DFT results

Compound; Symmetry; Case; Theory; Volume per atom [Å³/atom]; experiment
monoclinic Ca5Se6Sr; C2/m; -; MS-B86bl; 28.0; -
V5Ge3; P63/mcm; +1.5% biaxial strain in the (0001) plane; PBEsol; 13.9; unstrained V5Ge3 (P63/mcm): volume = 14.23 Å³/atom (diffraction)
rhombohedral CuZn8Zr3; R3m; -; r2SCAN; 15.8; -
orthorhombic B2NbTi; Amm2; -; r2SCAN; 11.0; -
cubic V3W5; Im-3m; under uniaxial strain of -1.2% in the [111] direction; r2SCAN; 14.8; -
TlNpH2Cl8; P-1; -; r2SCAN+rVV10; 24.8; -
monoclinic Ga2S3; -; -; r2SCAN+D4; 21.5; volume = 21.34 Å³/atom (294 K, diffraction)
CuInxGa1−xSe2 (x = 0.125); I-42d; random-alloy phase; r2SCAN; 22.1; -
trigonal Hf2S2Se4Sn; P3m1; under uniaxial strain of -2% in the [11-20] direction; r2SCAN+D3(BJ); 24.3; -
Rb2GdTbS4; P-3m1; -; r2SCAN+rVV10; 27.3; -
rhombohedral Ba2Pd9Sr; R-3m; -; r2SCAN; 20.0; -
tetragonal CCdNi2Ru; P4/mmm; under uniaxial strain of +3% in the [100] direction; r2SCAN+rVV10; 12.0; -
Sr2Au2BiP; P-6m2; -; r2SCAN+rVV10; 26.3; -
orthorhombic N14Re7Zr2; Ama2; -; r2SCAN; 11.6; -
triclinic C12H4N2Se2; P-1; -; rVV10; 12.7; -
triclinic Cl2CrF2Na2; P-1; -; r2SCAN+U; 18.3; -